[r²SCAN+rVV10] C16H12K2O6 [No. 14]: m_e*[010] = 3.5 m_0, electron effective mass m_e* along the c direction = 5.5 m_0
[HSE06] EuBr3·6H2O [No. 13]: calculated min. direct gap = 2.19 eV
[r²SCAN+rVV10 with HSE06 band edges] ScSbTe3 [No. 62], tellurium monovacancy, site 4c at 0.29 0.25 0.21, in the growth that favours it most (remark: further charges may be stable): ΔH_f (E_F = E_VBM + E_g/2) = 1.49 eV
[r²SCAN+rVV10] Os(0001) on La2SiO5(100) (X1 oxyorthosilicate structure): interface distance d_int = 2.19 Å
[r2SCAN] La2CuAuAl6 [No. 99]: interband part of Im ε(ω) at a photon energy of 0.5 eV = 25, interband part of Im ε(ω) at a photon energy of 0.75 eV = 54, interband part of Im ε(ω) at a photon energy of 1 eV = 36, interband part of Im ε(ω) at a photon energy of 1.25 eV = 33, interband part of Im ε(ω) at a photon energy of 1.5 eV = 28, interband part of Im ε(ω) at a photon energy of 2 eV = 24
[r2SCAN] CaPtAl6 [No. 123]: Ca-site V_zz = 1.75 ×10²¹ V/m², asymmetry parameter of the electric field gradient at Ca = 0.00, size of the Ca NMR quadrupolar coupling C_Q = 1.73 MHz, highest ν_NQR(Ca) = 0.370 MHz
[r2SCAN] (0001) AgMn3Cr8S16 surface [No. 160], terminated by Mn over 3 S and S: WF = 6.30 eV
[HSE06] KNaLaNbO5 [No. 129]: magnetic moment per atom = 0.00 μ_B/atom
[r²SCAN+rVV10] In(001) [I4/mmm]/Rb2PtCl6(100) [Fm-3m], fit 3 (remark: this method failed a lab check: work of separation): ideal work of separation = 0.180 J/m²
[r2SCAN] CoCrS3 [No. 11]: mean force-constant self-term for Co = 232 N/m, mean force-constant self-term for Cr = 177 N/m, mean force-constant self-term for S = 161 N/m
[r2SCAN] Sc7InN8 [I4/mmm]: wavenumber of the lowest-lying optical phonon at the Brillouin zone centre (negative if imaginary) = 143.1 cm⁻¹, mean κ_lat (T = 300 K) = 18.43 W/(m·K), in-plane (⊥ c) lattice thermal conductivity at 300 K = 19.78 W/(m·K), c-axis lattice thermal conductivity at 300 K = 15.74 W/(m·K), κ_l,avg (300 K, no isotope scattering) = 18.45 W/(m·K)
[r2SCAN] (0001) hexagonal NiSe surface, terminated by half a layer of Se over Ni: surface energy = 0.85 J/m²
[r²SCAN + SOC] Zn2InSbO6 [No. 146], electrons: S (900 K, doping 1e+18 cm⁻³) = -450 μV K⁻¹, S (900 K, doping 1e+19 cm⁻³) = -256 μV K⁻¹, S (900 K, doping 1e+20 cm⁻³) = -97 μV K⁻¹
[r2SCAN] a-Hf33.33O66.67 (at.%), tellurium on the hafnium site, mean over sites (remark: the same calculation in HSE06 failed its lab check; a learned potential made the glass): double donor level (2+/1+) above E_v = 1.73 eV, donor level (1+/0) above E_v = 1.11 eV, acceptor ionization energy (0/1-) = 3.21 eV, transition level (2+/0) above E_v = 1.42 eV
[r²SCAN+rVV10] K4NaAuP2 [P63/mmc]: calculated minimum vertical band gap in the presence of SOC = 0.88 eV
[r2SCAN] a-Si0.62B0.38O0.656N0.77 (remark: a learned potential made the glass): low-frequency dielectric constant = 5.749
[r²SCAN+rVV10] C8H4CuN4NiS4 [No. 131]: H-site V_zz = 2.85 ×10²¹ V/m², asymmetry parameter of the electric field gradient at H = 0.11, size of the H NMR quadrupolar coupling C_Q = 0.197 MHz, highest ν_NQR(H) = 0.153 MHz, S-site V_zz = 16.9 ×10²¹ V/m², asymmetry parameter of the electric field gradient at S = 0.23
[r2SCAN] Rb3ErF6 [Fm-3m]: ΔE_f = -3.54 eV atom⁻¹
[r2SCAN] Mg3Ni9GeC2 [No. 164]: lightness in the CIE L*a*b* color space = 79, CIE a* = 0.00, b* value = 13, C* = 13
[r2SCAN] LaGa3 [C2/m]: average Bader volume of La = 23.5 Å³, average Bader volume of Ga = 20.9 Å³
[r2SCAN] LaPtIn2 [No. 63]: DOS at E_F with SOC = 0.65 per eV per atom
[r²SCAN + SOC] Cu2CdGeTeSe3 [No. 8], electrons (remark: The undoped crystal's own electrons and holes change the coefficient by 10 μV/K or more up to 10¹⁸ per cm³ at 600 K and up to 10¹⁹ at 900 K, and the second set's often at heavier doping and lower temperature too. Those values hang on the gap, and on giving electrons and holes the same relaxation time. r2SCAN usually makes a gap too narrow. HSE06 gives these bands a gap of 0.72 eV): S (900 K, doping 1e+18 cm⁻³) = -100 μV K⁻¹, S (900 K, doping 1e+19 cm⁻³) = -142 μV K⁻¹, S (900 K, doping 1e+20 cm⁻³) = -135 μV K⁻¹
[r²SCAN+D3] ilmenite-type NiTiO3 (remark: in its own antiferromagnetic order): magnetic moment per atom = 0.00 μ_B/atom; vs observed: saturation moment per atom = 0.446 μB (in a saturating field, 1.5 K, pulsed-field magnetisation)
[r²SCAN+U] α-MnF4, at 600 K: 50% thermal conductivity accumulation frequency = 49 cm⁻¹, 90% thermal conductivity accumulation frequency = 162 cm⁻¹